DFT results

| compound | space group | system | method | remark | result | measured |
|---|---|---|---|---|---|---|
| zircon-type YAsO4 | - | - | mBEEF | - | V/N 13.3 Å³/atom | volume 12.40 Å³/atom (diffraction) |
| trigonal Mn2Se3 | P-3m1, No. 164 | - | r2SCAN+rVV10 | - | nearest-neighbour bond length d(Mn–Se) 2.49 Å | - |
| monoclinic BaSnSiS4 | P21/m, No. 11 | - | r2SCAN+rVV10 | elastically unstable | elastic modulus c44 15.1 GPa; elastic modulus c55 13.6 GPa; elastic modulus c66 2.9 GPa; elastic modulus c15 -12.2 GPa; elastic modulus c25 -0.3 GPa; elastic modulus c35 14.2 GPa | - |
| monoclinic ordered In0.5Al0.5Te | Cm, No. 8 | ε = +3% along [100], all other strain components zero | M08-HX | - | computed bandgap energy 3.36 eV | - |
| rhombohedral Ni3O8 | R-3, No. 148 | - | MACE-MPA-0 (machine-learned potential) | - | VRH shear modulus G 80.97 GPa; Young's modulus (Voigt–Reuss–Hill average) 200.6 GPa; elastic stiffness constant C11 260.9 GPa; elastic stiffness constant C12 97.30 GPa; elastic stiffness constant C13 57.64 GPa; elastic stiffness constant C33 215.9 GPa | - |
| tetragonal Ca3MgTe4 | P4/mmm, No. 123 | - | r2SCAN+rVV10 | - | nearest-neighbour bond length d(Mg–Te) 3.00 Å; nearest-neighbour bond length d(Ca–Te) 3.07 Å | - |
| monoclinic La3Cu4Au2 | C2/m, No. 12 | - | DFT-r2SCAN | - | average Bader volume of La 22.3 Å3; average Bader volume of Cu 18.9 Å3; average Bader volume of Au 27.4 Å3 | - |
| Sr2ZnO3 | C2/c | - | DFT-r2SCAN | - | specific heat at constant volume at 298 K 0.447 J/g·K | - |
| triclinic C12H12BiI3N2 | P-1, No. 2 | - | r2SCAN+rVV10 | - | band gap pressure coefficient -314 meV/GPa; computed band gap volume deformation potential 2.63 eV; computed rate of change of the minimum vertical gap with the natural logarithm of volume 2.63 eV; bulk modulus B 8.4 GPa | - |
| monoclinic Y2(CN2)3 | C2/m, No. 12 | neutral Va_{C}, under C-rich conditions, 4i site with fractional coordinates 0.33, 0, 0.91 | DFT-r2SCAN | - | defect formation energy without geometry optimisation 8.12 eV; change in net magnetisation 2 Bohr magnetons | - |
| Rh4Sb4SeS3 | R3 | -1.5% biaxial strain in the (0001) plane | DFT-HSE06 | - | relative change in the (0001) interplanar spacing 1.161 % | - |
| triclinic Ti2ON2 | P1, No. 1 | - | DFT-HSE06 | - | V/N 10.4 Å³/atom | - |
| tetragonal Zr2CN | P4/mmm, No. 123 | - | DFT-r2SCAN | - | elastic shear modulus 184 GPa; E 443 GPa; Poisson's ratio σ 0.20; mass density 6.89 g cm⁻³; bulk modulus B 249 GPa; Ranganathan–Ostoja-Starzewski anisotropy index 0.04 | - |
| rhombohedral BaSnO3 | R-3, No. 148 | under 10 GPa pressure | DFT-HSE06 | - | V/N 14.8 Å³/atom | BaSnO3 (Pm-3m) at ambient pressure: volume 13.87 Å³/atom (diffraction) |
| rhombohedral Cu2Al3 | R-3m, No. 166 | - | DFT-r2SCAN | - | plasma frequency 7.12 eV; root mean square (RMS) electron velocity on the Fermi surface 9.57 ×10⁵ m/s; ρ0 × λ 9.93 ×10⁻¹⁶ Ω m²; minimum plasma energy ħω_p 5.49 eV; highest plasma frequency ωp in any direction 7.81 eV; ρ0λ along the best axis 8.50 ×10⁻¹⁶ Ω m² | - |
| CaSnO3 | R-3 | +0.75% shear strain between [0001] and [1-100] | GLLB-SC | - | conduction-band effective mass 0.45 m_0 | - |